First-principles data

Calculations on RuCrP in #62 (+2.4% biaxial strain in the (001) plane) with r²SCAN yield a volume of 13.8 Å³/atom.

Calculations on AlSb in F-43m with rVV10 yield a volume of 30.5 Å³/atom. In the lab, it shows a volume of 28.86 Å³/atom (diffraction).

Calculations on RhTa in #123 with r²SCAN yield a volume of 15.6 Å³/atom.

With PBE0, we obtain for CsCdInTe3 in C2/c a volume of 41.4 Å³/atom. Experimentally, CsCdInTe3 (C2/c) has a volume of 39.58 Å³/atom (293 K, diffraction).

With HSE06, we obtain for ScAuO2 in #166 a volume of 13.8 Å³/atom.

Calculations on VTi3Ta2C3 in #156 with BEEF-vdW yield a volume of 13.1 Å³/atom.

Calculations on RhNaTe2 in #160 with PET-OMat-S (machine-learned potential) yield a volume of 26.2 Å³/atom.

With r2SCAN+rVV10, we obtain for GaSeI in #29 a volume of 31.9 Å³/atom.

Calculations on YRh2B2C in Fmmm with r²SCAN yield a volume of 12.2 Å³/atom.

With r²SCAN, we obtain for PbBePAs in #24 a volume of 22.1 Å³/atom.

With r²SCAN, we obtain for NbTaAu2Ag4S8 in #115 (-3% biaxial strain in the (001) plane) a volume of 25.9 Å³/atom.

With rVV10, we obtain for ordered ZrSe1.5Te0.5 in #187 a volume of 27.3 Å³/atom.

Calculations on TcSi in #187 with r²SCAN yield a volume of 14.0 Å³/atom.

Calculations on CsCl-type GaCo with HISS yield a volume of 11.2 Å³/atom. As measured, it has a volume of 11.98 Å³/atom (diffraction).

With r²SCAN, we obtain for Mg2BiN3 in #12 (no spin) a volume of 11.6 Å³/atom.

Calculations on C6H13N3O11P2Zn2 in P-1 with r2SCAN+rVV10 yield a volume of 9.5 Å³/atom. When it is measured, the volume is 9.92 Å³/atom (293 K, diffraction).

Calculations on Ta2ZnN4 in #227 with r²SCAN yield a volume of 11.9 Å³/atom.

With r²SCAN, we obtain for Cu6Pt3NiSc6 in #174 (at 1.5 GPa) a volume of 16.5 Å³/atom.

With r²SCAN, we obtain for Cu3RhF8 in C222 a volume of 13.1 Å³/atom.

With HSE06, we obtain for ordered AlAs0.6Sb0.4 in #160 a volume of 25.4 Å³/atom.

With PBEsol, we obtain for TiZr2HfO8 in #111 (+0.5% biaxial strain in the (100) plane) a volume of 10.8 Å³/atom.

Calculations on SbTe5 in #10 with rev-vdW-DF2 yield a volume of 32.0 Å³/atom.

With r²SCAN, we obtain for Ti2MoGe in P4/mmm a volume of 15.6 Å³/atom.

With r2SCAN+rVV10, we obtain for TlBiS4 in P4/mcc (no spin) a volume of 23.6 Å³/atom.